First-principles data

Li3TaO4 in I4/mmm | HSE06 | calculated minimum vertical gap between the valence and conduction bands: 3.22 eV | calculated band gap with SOC: 3.07 eV | calculated smallest direct gap including spin–orbit coupling (SOC): 3.19 eV; vs lab value: Li3TaO4 (alloy, Fm-3m): smallest direct gap 4.95 eV (diffuse reflectance), band gap 4.65 eV
monoclinic Cs$_3$TbBi$_2$Te$_6$ in C2/m | HSE06 (remark: 4f levels left out) | calculated minimum vertical gap between the valence and conduction bands: 2.33 eV
rhombohedral barium zirconium borate (BaZr(BO$_3$)$_2$) in R-3 | HSE06 | calculated minimum vertical gap between the valence and conduction bands: 6.06 eV
triclinic Sc(NO$_3$)$_3$·5H$_2$O in P-1 | HSE06 | calculated minimum vertical gap between the valence and conduction bands: 5.36 eV | calculated band gap with SOC: 5.36 eV
Rb6HBr3Cl2 in C2/m | HSE06 | calculated minimum vertical gap between the valence and conduction bands: 4.71 eV | calculated band gap with SOC: 4.59 eV
Rb2PdF6 in Fm-3m | HSE06 | calculated minimum vertical gap between the valence and conduction bands: 4.58 eV
orthorhombic lanthanum pentaphosphate (LaP$_5$O$_{14}$) in Pmna | HSE06 | calculated minimum vertical gap between the valence and conduction bands: 7.54 eV | calculated band gap with SOC: 7.54 eV
monoclinic Sr$_2$SnS$_4$ in P2$_1$/m | r2SCAN | calculated minimum vertical gap between the valence and conduction bands: 2.61 eV